Computed values

Task: estimate the PET-OMAD-S (machine-learned potential) result for hexagonal Ir7Ru (space group P-6m2).
Answer: linear CTE α_avg (300 K) 7.783 ppm/°C, thermodynamic Grüneisen parameter γ_th at 300 K 2.965, constant-pressure heat capacity at 300 K 194.40 J/(mol K) and S(298.15 K) 273.28 J/(mol K)

Task: estimate the PET-OMAD-S (machine-learned potential) result for zincblende GaSb (at 3 GPa).
Answer: linear CTE α_avg (300 K) 3.146 ppm/°C, thermodynamic Grüneisen parameter γ_th at 300 K 0.404, constant-pressure heat capacity at 300 K 47.40 J/(mol K) and S(298.15 K) 77.40 J/(mol K)
Experimentally, GaSb (F-43m) at ambient pressure has a linear thermal expansion coefficient of 6.35 10⁻⁶/K (300 K, handbook value), a Grüneisen parameter of 0.75 (high-temperature value, thermal expansion), a heat capacity of 48.5 J/(mol K) (298.15 K) and a standard entropy of 18.18 cal/(mol K) (298.15 K).

Q: What does GGA-PBEsol give for rhombohedral CdCN2 (space group R-3m) (remark: doubtful: it relaxed to a cell whose proportions differ from the given one's by over 8%)?
A: The linear CTE α_avg (300 K) is 10.26 ppm/°C, the thermodynamic Grüneisen parameter γ_th at 300 K is 1.255, the constant-pressure heat capacity at 300 K is 70.76 J/(mol K) and the S(298.15 K) is 84.64 J/(mol K).

Task: estimate the DFT-LDA result for cubic FeSi (space group Pm-3m).
Answer: linear CTE α_avg (300 K) 8.731 ppm/°C, thermodynamic Grüneisen parameter γ_th at 300 K 2.046, constant-pressure heat capacity at 300 K 42.64 J/(mol K) and S(298.15 K) 38.20 J/(mol K)
In the lab, FeSi (P213) shows a linear thermal expansion coefficient of 13 10⁻⁶/K (298 K), a heat capacity of 11.6 cal/(mol K) (293 K) and a standard entropy of 11 cal/(mol K) (298 K).

Task: estimate the r²SCAN result for rhombohedral IrF3 (space group R-3c).
Answer: linear CTE α_avg (300 K) 10.46 ppm/°C, thermodynamic Grüneisen parameter γ_th at 300 K 0.781, constant-pressure heat capacity at 300 K 80.00 J/(mol K) and S(298.15 K) 87.08 J/(mol K)

Task: estimate the GGA-PBEsol result for B2 ScAg (space group Pm-3m).
Answer: linear CTE α_avg (300 K) 13.35 ppm/°C, thermodynamic Grüneisen parameter γ_th at 300 K 1.738, constant-pressure heat capacity at 300 K 50.38 J/(mol K) and S(298.15 K) 84.42 J/(mol K)

Q: What does r²SCAN give for tetragonal MgBeSe2 (space group P-4m2)?
A: The linear CTE α_avg (300 K) is 7.448 ppm/°C, the thermodynamic Grüneisen parameter γ_th at 300 K is 0.837, the constant-pressure heat capacity at 300 K is 87.44 J/(mol K) and the S(298.15 K) is 108.00 J/(mol K).

Q: What does r²SCAN give for rock-salt CaO (space group Fm-3m)?
A: The linear CTE α_avg (300 K) is 10.85 ppm/°C, the thermodynamic Grüneisen parameter γ_th at 300 K is 1.530, the constant-pressure heat capacity at 300 K is 42.40 J/(mol K) and the S(298.15 K) is 39.08 J/(mol K).
When it is measured, the linear thermal expansion coefficient is 13.8 10⁻⁶/K (273 to 1973 K), the Grüneisen parameter is 1.35 (300 K), the heat capacity is 42.8 J/(mol K) and the standard entropy is 38.2 J/(mol K) (lime).

Q: What does DFT-LDA give for NaCl-type NaH (remark: doubtful)?
A: The linear CTE α_avg (300 K) is 30.60 ppm/°C, the thermodynamic Grüneisen parameter γ_th at 300 K is 1.183, the constant-pressure heat capacity at 300 K is 34.40 J/(mol K) and the S(298.15 K) is 36.36 J/(mol K).
Measurements on it find a linear thermal expansion coefficient of 64 10⁻⁶/K (300 to 673 K), a heat capacity of 36.39 J/(mol K) (298 K) and a standard entropy of 40 J/(mol K) (cubic, 298 K).

Q: What does PET-OMAD-S (machine-learned potential) give for monoclinic ordered Mg0.5Cd0.5Se (space group Cm)?
A: The linear CTE α_avg (300 K) is 2.781 ppm/°C, the thermodynamic Grüneisen parameter γ_th at 300 K is 0.275, the constant-pressure heat capacity at 300 K is 47.22 J/(mol K) and the S(298.15 K) is 78.74 J/(mol K).

Q: What does GGA-PBEsol give for antiperovskite Sr3NSb (space group Pm-3m)?
A: The linear CTE α_avg (300 K) is 12.99 ppm/°C, the thermodynamic Grüneisen parameter γ_th at 300 K is 1.364, the constant-pressure heat capacity at 300 K is 119.55 J/(mol K) and the S(298.15 K) is 195.20 J/(mol K).

Q: What does PET-OMAD-S (machine-learned potential) give for Al8Cu3Ir (space group P422)?
A: The linear CTE α_avg (300 K) is 15.74 ppm/°C, the thermodynamic Grüneisen parameter γ_th at 300 K is 2.018, the constant-pressure heat capacity at 300 K is 284.6 J/(mol K) and the S(298.15 K) is 364.8 J/(mol K).